Task: estimate the DFT (LDA) result for a sheet of Sb2Te3 [R-3m] (2 layers).
Answer: surface electron affinity 4.55 eV

Task: estimate the DFT (LDA) result for a 2D sheet of MoTe2 (two layers, turned 180°, Te over Te).
Answer: electron affinity 4.03 eV

Q: What does WC give for a 2D sheet of Ga2TeS?
A: The electron affinity is 3.72 eV.

Task: estimate the DFT-PBEsol result for the rhombohedral ZnSiCS(11-20) surface [#160] (9.9 Å film).
Answer: surface electron affinity 4.01 eV

Task: estimate the DFT-HSE06 result for the tetragonal Al5P2As3(100) surface [#119] (4.0 Å film).
Answer: surface electron affinity 3.41 eV

Task: estimate the DFT-PBE result for the trigonal GaInSb2(11-20) surface [#156] (6.8 Å film).
Answer: surface electron affinity 4.33 eV

Task: estimate the DFT-HSE06 result for a 2D sheet of SnGeCr2Te6 (remark: doubtful).
Answer: electron affinity 4.36 eV

Task: estimate the DFT-HSE06 result for the orthorhombic CaTiO3(001) surface [#62] (8.0 Å film).
Answer: surface electron affinity 3.29 eV

When InSe (layered, R3m) is measured, the surface electron affinity is 4.45 eV (few layers).
Task: estimate the PBEsol+D3(BJ) result for the orthorhombic InSe(001) surface [#58] (4.1 Å film).
Answer: surface electron affinity 4.20 eV

Q: What does DFT-PBEsol give for the V_Se× defect in a sheet of Al2SeS (36-atom cell) (remark: doubtful)?
A: The electron affinity is 4.27 eV.

Task: estimate the DFT-PBEsol result for the PbCl2-type ThS2(001) surface (8.6 Å film).
Answer: surface electron affinity 3.88 eV

Q: What does DFT-r2SCAN give for the cubic K2PdCl6(111) surface [#225] (11.5 Å film)?
A: The surface electron affinity is 5.67 eV.

Task: estimate the DFT (LDA) result for a 2D sheet of ZrSe3.
Answer: electron affinity 5.23 eV

Task: estimate the r2SCAN+rVV10 result for the (11-20) surface of AlBN2 [P3m1] (5.7 Å film).
Answer: surface electron affinity 2.49 eV

Task: estimate the DFT-r2SCAN result for the trigonal Sr2H3I(11-20) surface [#164] (4.2 Å film).
Answer: surface electron affinity 1.24 eV

Q: What does HSE03 give for a 2D sheet of WSeTe (two layers, turned 180°, Se over a hollow) (remark: doubtful)?
A: The electron affinity is 3.23 eV.

Q: What does revPBE give for the hexagonal AlVC2(11-20) surface [#186] (8.2 Å film)?
A: The surface electron affinity is 3.75 eV.

Task: estimate the DFT (LDA) result for a 2D sheet of Cd2Br3Cl.
Answer: electron affinity 4.00 eV

Task: estimate the DFT (LDA) result for a 2D sheet of 6H-CdI2 [#156] (4 layers).
Answer: surface electron affinity 4.20 eV

Task: estimate the r2SCAN+D4 result for the tetragonal Mg3ZnO4(110) surface [#123] (4.2 Å film).
Answer: surface electron affinity 2.08 eV

Task: estimate the DFT-r2SCAN result for the V_Se× defect (site 2 of 3) in a sheet of Sb2Se3 (30-atom cell).
Answer: electron affinity 4.34 eV

Q: What does DFT-PBE give for a 2D sheet of MoWSe4?
A: The electron affinity is 3.76 eV.

Task: estimate the PBEsol+D3(BJ) result for the trigonal Ga2AlSb3(11-20) surface [#156] (8.6 Å film).
Answer: surface electron affinity 3.92 eV

Q: What does PBE+D3(BJ) give for a sheet of ZrAsBr (two layers, turned 180°, As over As) (remark: doubtful)?
A: The electron affinity is 3.63 eV.

Task: estimate the WC result for the (11-20) surface of ScCu2InO4 [P-3m1] (6.4 Å film).
Answer: surface electron affinity 3.71 eV

When CdSe (hexagonal, P63mc) is measured, the surface electron affinity is 4.95 eV.
Q: What does DFT-PBE give for the wurtzite CdSe(10-10) surface [#186] (3.7 Å film)?
A: The surface electron affinity is 3.81 eV.

Q: What does revPBE give for the tetragonal Pb2SSe(110) surface [#123] (6.1 Å film)?
A: The surface electron affinity is 2.81 eV.

Q: What does HSE06@PBE give for a sheet of CdSn3O4 (+2% uniaxial strain in its plane, at right angles to a shortest lattice vector, other dimensions held) (remark: doubtful)?
A: The electron affinity is 2.46 eV.

Q: What does PBE+D3 give for the cubic KRbAu2(110) surface [#225] (11.6 Å film)?
A: The surface electron affinity is 2.02 eV.

In the lab, HfO2 (phase not stated) shows a surface electron affinity of 2.7 eV.
Q: What does DFT (LDA) give for the tetragonal HfO2(100) surface (3.6 Å film)?
A: The surface electron affinity is 2.55 eV.

Q: What does DFT-PBE give for the (001) surface of SrCaSi [Pnma] (18.0 Å film)?
A: The surface electron affinity is 1.01 eV.

Q: What does BLYP give for the rhombohedral CdInAlO4(11-20) surface [#160] (8.3 Å film)?
A: The surface electron affinity is 4.42 eV.